Computed values

InPtPdTi (space group No. 216); r²SCAN; energy of formation: -0.72 eV/atom
quartz (silicon(IV) oxide) (space group No. 154); PBEsol; energy of formation: -2.88 eV/atom; vs experiment: formation enthalpy -910.9 kJ/mol (298 K, Kubaschewski thermochemical tables)
Fe₅Tc (space group No. 164); r²SCAN; energy of formation: 0.06 eV/atom
CaCoGa3 (space group I4mm); r²SCAN; energy of formation: -0.30 eV/atom
Al₂ZnLaGe (space group No. 107); optB86b-vdW (remark: doubtful: it includes the strain energy of another functional's geometry); energy of formation: -0.48 eV/atom
ScNbCo2Bi2 (space group Pmn21); r²SCAN; energy of formation: -0.27 eV/atom
C₂₂H₁₆N₂O (space group No. 1); r2SCAN+rVV10; energy of formation: 0.01 eV/atom
Pb₂SnO₄ (space group No. 26); MS2 (remark: doubtful: it includes the strain energy of another functional's geometry); energy of formation: -1.22 eV/atom
zirconium monogermanide (space group No. 63), spin polarisation off; r²SCAN; energy of formation: -0.86 eV/atom
GaLi₃ (space group No. 225); LDA; energy of formation: -0.25 eV/atom
Zn₉Au₆Ca₂ (space group No. 191); r²SCAN; energy of formation: -0.33 eV/atom
CuLaSrSbO₆ (space group No. 7); r²SCAN; energy of formation: -2.35 eV/atom
Ca5Al9 (space group R-3m); r²SCAN; energy of formation: -0.34 eV/atom
Zn₅RuLa₆ (space group No. 71); r²SCAN; energy of formation: -0.32 eV/atom
Ga₅Mo (space group No. 167); r²SCAN; energy of formation: -0.04 eV/atom
SnLaLiTe₃ (space group No. 11); r2SCAN+rVV10; energy of formation: -1.11 eV/atom